K2Mg2S3 [#15] was studied in r²SCAN+rVV10, where its volume equals 25 Å³ per atom. ordered ZnTe0.6Se0.4 [#139] was studied in r²SCAN+rVV10, where its volume equals 25 Å³ per atom. Experiment gives ScIr3B (Pm-3m) a volume of 12.79 Å³/atom (diffraction). Within PBEsol, ScIr3B [#221] is found to have a volume of 14 Å³ per atom. RbTlMoO4 [#11] was studied in r²SCAN, where its volume equals 20 Å³ per atom. ZrTeS [#160] was studied in r²SCAN+rVV10, where its volume equals 28 Å³ per atom. When LiGaGeO4 (R-3) is measured, the volume is 12.41 Å³/atom (diffraction). Within r²SCAN, phenakite-type LiGaGeO4 is found to have a volume of 12 Å³ per atom. Within r²SCAN, LaYRu [#189] is found to have a volume of 26 Å³ per atom. Y2Ti3O9 [#62] was studied in r²SCAN, where its volume equals 12 Å³ per atom. Within r²SCAN, Ba2HgTeO6 [#148] is found to have a volume of 15 Å³ per atom. Within r²SCAN+rVV10, Cu2CdP8 [C2/c] is found to have a volume of 18 Å³ per atom. La2YScP4 [#10] was studied in r²SCAN, where its volume equals 24 Å³ per atom. B2AsP [#115] was studied in mBEEF, where its volume equals 13 Å³ per atom. Within HISS, HfTiNbSn [#99] ((001)-plane biaxial strain: -0.8%) is found to have a volume of 19 Å³ per atom. Mg2ScCd [#139] was studied in r²SCAN, where its volume equals 22 Å³ per atom. NiAs-type ScTe [P63/mmc] was studied in PBEsol, where its volume equals 25 Å³ per atom. Measurements on unstrained ReSTe (F-43m) find a volume of 21.19 Å³/atom (diffraction). Within PBEsol, ReSTe [#216] (+3% uniaxial deformation along [110]) is found to have a volume of 21 Å³ per atom.